DFT results

- C7H7CuINO (P212121): HSE06 calculated Eg 1.49 eV
- Zr2TiWSi4 (Pm), +2.25% biaxial strain in the (001) plane: r2SCAN density of states within about 0.2 eV of the Fermi energy 0.525 states/eV per atom, ΔE vs. the undeformed cell 14.24 meV/atom, mean in-plane stress σ∥ (positive = tensile) 6.146 GPa
- Ba2CaAg6 (P6/mmm): r2SCAN spectral width of the hyperbolic regime 0.00 eV, ⟨ε2^inter⟩ (800–2500 nm) 24
- Au5NiZn6 (Immm): r2SCAN CIE L* 82, redness (a*) 7, CIELAB yellow-blue coordinate b* 0.00, C*ab 7
- PbSe2 (lead diselenide) (C2/m): r2SCAN+rVV10 shifted to the HSE06 gap nb(589 nm) 3.31, refractive index for 589 nm light polarised parallel to the c-axis 3.55, index of refraction for 589 nm light polarized perpendicular to the bc-plane 4.15
- Bi2NiO6Pt (R3), at 600 K: r2SCAN+U a-axis lattice thermal conductivity 2.4 W/mK, b-direction phonon thermal conductivity kph 2.4 W/mK, lattice thermal conductivity along the c axis 2.7 W/mK
- Cu2S2Se2SiZn (C2), phosphorus-on-silicon substitution (PSi): r2SCAN with HSE06 band edges spectral width of the emission at T = 300 K (h⁺ capture, initial q = 0) 0.34 eV
- MgSiN2 (magnesium silicon nitride) (Cm): r2SCAN Voigt–Reuss–Hill shear modulus 105.8 GPa, Young's modulus (Voigt–Reuss–Hill average) 267.0 GPa, Voigt-Reuss-Hill Poisson ratio ν_VRH 0.262, polycrystalline P-wave velocity 10.21 km s⁻¹, transverse elastic wave velocity in the polycrystal 5.798 km s⁻¹; vs lab value: MgSiN2 (Pna21): shear modulus 113 GPa (powder), Young's modulus 281 GPa (ceramic), Poisson's ratio 0.246 (powder), longitudinal speed of sound 10.33 km/s (polycrystal), transverse speed of sound 5.99 km/s (polycrystal)
- F4SrV (C2/c): r2SCAN+U mean atoms-in-molecules (AIM) charge on Sr 1.73 e, mean atoms-in-molecules (AIM) charge on V 1.62 e, mean atoms-in-molecules (AIM) charge on F -0.84 e
- B2BeMg2Rh5 (P4/mbm): r2SCAN (remark: metallic, and in good metals electrons carry most of the heat) Pugh's ratio B/G 2.05, P-wave velocity VP 6.33 km s⁻¹, shear wave velocity 3.44 km s⁻¹, mean sound velocity vm 3.84 km s⁻¹, Debye characteristic temperature 499 K, amorphous limit of the lattice thermal conductivity 1.4 W/mK
- Li2ScInS4 (P2/m): r2SCAN average QTAIM atomic volume of Li 3.8 Å³, average QTAIM atomic volume of Sc 10.0 Å³, average QTAIM atomic volume of In 14.5 Å³, average QTAIM atomic volume of S 28.8 Å³
- NiUSe3 (Pnma): HSE06 calculated Eg 0.67 eV
- Ga4PdPt3Y2 (P-4m2): r2SCAN mean atoms-in-molecules (AIM) charge on Y 1.85 e, mean atoms-in-molecules (AIM) charge on Pd -0.60 e, mean atoms-in-molecules (AIM) charge on Pt -1.54 e, mean atoms-in-molecules (AIM) charge on Ga 0.38 e
- Br4Cs2O2Pu (P21/c): r2SCAN+rVV10 Pu magnetic moment 1.64 Bohr magnetons, O magnetic moment -0.10 Bohr magnetons
- Bi3InSb2Te9, neutral tellurium-site vacancy (VTe) (site 7 of 9) in a sheet, 30-atom cell: HSE06 vertical height h between the lowest and highest atoms 7.478 angstrom, mean outward displacement of first-shell atoms from the defect site -0.062 angstrom, maximum host-atom displacement 0.266 angstrom
- C2Ta3 (P-3m1), (01-17) surface: r2SCAN adsorption energy E_ads of F at the r2SCAN level -2.53 eV
- C11H9Cl2N3O (P-1): r2SCAN+rVV10 shifted to the HSE06 gap refractive index n (λ → ∞) 1.77, optical dielectric constant 3.12, RI at 589 nm 1.81, birefringence Δn at long wavelengths 0.151, optical anisotropy Δn (589 nm) 0.167, Abbe number Vd 24
- a-B22.4Al17.6O60: r2SCAN+rVV10 (remark: a learned potential made the glass) density 2.421 g/cm^3, Young's modulus of elasticity 77.674 GPa, average cation coordination 3.688, average bond distance 1.599 angstrom, ΔEf -2.802 eV atom⁻¹
- Cr2NiS4 (C2/m): r2SCAN one-dimensional r.m.s. amplitude of vibration of nickel atoms at 0 K 0.046 angstrom, one-dimensional r.m.s. amplitude of vibration of chromium atoms at 0 K 0.042 angstrom, one-dimensional r.m.s. amplitude of vibration of sulfur atoms at 0 K 0.047 angstrom
- tetragonal strontium magnesium molybdenum oxide, lanthanum-on-strontium substitution (LaSr), in the growth that favours it most: r2SCAN with HSE06 band edges (remark: further charges may be stable; Its formation energy is below zero at every Fermi level, so either the crystal takes up this defect in bulk, or a competing phase that would limit it isn't listed) formation energy in the +1 charge state with the Fermi level at the valence band maximum -3.24 eV, formation energy in the 0 charge state with the Fermi level at the valence band maximum -0.22 eV
- C4HfZr4 (C2/m): r2SCAN total magnetic moment per atom 0.00 μB per atom
- CuTe (cupric telluride) (P-3m1): r2SCAN+rVV10 Re εr at 633 nm wavelength -5.6, Im(ε) at 633 nm 4.5
- Ba2Li3N4Nb (C2/c), hole carriers: HSE06 + spin-orbit coupling thermoelectric power (TEP) at 600 K with doping of 1e+18 per cubic centimetre 793 μV K⁻¹, thermoelectric power (TEP) at 600 K with doping of 1e+19 per cubic centimetre 594 μV K⁻¹, thermoelectric power (TEP) at 600 K with doping of 1e+20 per cubic centimetre 396 μV K⁻¹, thermoelectric power (TEP) at 600 K with doping of 1e+21 per cubic centimetre 200 μV K⁻¹
- CaCuBi (P4/nmm), (001) surface, 13.8 Å film: LDA (remark: doubtful) density of states within about 0.2 eV of the Fermi energy 0.121 states/eV per atom